Calculated properties

Formula  Symmetry  System  observed  Method  Remark  Work function [eV]
Ag$_2$Sr$_2$Ge(010)  C2/c  t$_{film}$ = 6.0 Å  -  DFT-r2SCAN  -  2.8
β-Ta  P42/mnm  (110) surface  Ta (bcc, Im-3m): work function 4.8 eV ((110) face)  DFT-r2SCAN  -  4.2
Hf$_3$C$_2$N(010)  Immm  terminated by Hf$_3$C$_2$N over Hf$_3$C$_2$N  -  DFT-r2SCAN  -  3.0
Mn$_3$B$_2$(101)  P4/mbm  t$_{film}$ = 5.1 Å  -  HISS  doubtful  4.1
Ag3SiTe4  I-42m  (100) surface, 15.4 Å film  -  DFT-HSE06  -  4.5
MgAuGa  P-62m  (11-21) surface, ending in half a plane of Au over Ga  -  DFT-r2SCAN  -  4.1
In$_5$Pd$_2$Sc$_4$(20$\bar{3}$)  P2/m  -  -  DFT-r2SCAN  -  4.0
CoLa$_3$Si$_2$(301)  Pnma  -  -  DFT-r2SCAN  -  2.9
Sc$_5$GeSe$_5$(20$\bar{1}$)  C2/m  terminated by Sc$_3$GeSe$_2$ over Sc$_2$Se$_3$  -  DFT-r2SCAN  -  3.7
Pd$_8$Pt$_2$Rh(001)  C2/m  t$_{film}$ = 17.7 Å  -  DFT-HSE06  -  5.0
Ti$_5$O(310)  C2/c  -  -  DFT-r2SCAN  -  3.3
scandium trialuminide (ScAl$_3$)  P6$_3$/mmc  (10$\bar{1}$0) surface plane, terminated by Sc over Al  -  DFT-r2SCAN  -  4.2